Within PBEsol, a neutral Pt vacancy (VPt) in PtInAl (F-43m, no. 216) (24-atom supercell) (remark: doubtful) is found to have a density of states within about 0.4 eV of the Fermi level of 0.431 states/eV per atom. L10 TiGa (P4/mmm) was studied in linear response in PBEsol, where its electron-phonon coupling λ equals 0.35. L12 TaRh3 was studied in LDA, where its bulk modulus equals 308 GPa. monteponite (cadmium oxide) was studied in r2SCAN (remark: doubtful: the gap is so narrow that the bands may be crossed or inverted), where its calculated smallest direct gap equals 1.454 eV. Experiment gives it a smallest direct gap of 2.35 eV (295 K). PtAg (P4/mmm, no. 123) (using the PtZn cell parameters) was studied in r2SCAN, where its elastic constant C44 equals 173.5 GPa, its Drude plasma energy (mean over directions) equals 7.447 eV, its Drude plasma energy (in the basal plane) equals 7.514 eV, its Drude plasma energy (along c) equals 7.309 eV, its resistivity times mean free path, ρλ (mean over directions) equals 7.897 10⁻¹⁶ Ω m² and its resistivity times mean free path, ρλ (in the basal plane) equals 7.244 10⁻¹⁶ Ω m². Within PBEsol, for the best-conducting or the mean polarisation, SrAl6Si4 (R-3c, no. 167) (wavelength: 350, thickness: 10) is found to have an energy of the lowest plasmon for the best-conducting or the mean polarisation of 14.83 eV. HfPtGa (P-62c, no. 190) was studied in r2SCAN, where its density equals 14.27 g/cm³, its cohesive energy equals 6.00 eV/atom and its states at Fermi level equals 0.34 per eV per atom. Within HSEsol, ScGaY2N4 (Pm, no. 6) is found to have a calculated band gap of 2.66 eV. Within r2SCAN, BaRh2Be2 (I4/mmm) is found to have a density of 7.04 g/cm³, a cohesive energy of 4.29 eV/atom and a states at Fermi level of 0.42 per eV per atom. beta-silicon nitride (P63/m, no. 176) (at a pressure of 16 GPa) was studied in PBE (remark: without LO-TO splitting), where its top optical phonon equals 1114 cm⁻¹. Experimentally, Si3N4 (beta, P63/m) at ambient pressure has a highest zone-centre phonon of 1045 cm⁻¹ (ceramic, 300 K, micro-Raman). Within r2SCAN, K4Cd6As5 (I4/mmm) (wavelength: 1550, thickness: 10) is found to have a least plasma energy over polarisations of 0.33 eV, a ratio of the second-greatest to the greatest of the three principal plasma energies of 1, a width of the clear window above the lowest plasmon of 0.00 eV, a reflectance at 1550 nm of 43 %, a plasmonic quality −ε1/ε2 at 1550 nm of 0.00 and a lightness L* of 67. CaGeO3 (calcium metagermanate) (R-3, no. 148) was studied in PBE, where its volume equals 12.0 Å³ per atom. When CaGeO3 (Pnma) is measured, the volume is 10.32 Å³/atom (diffraction).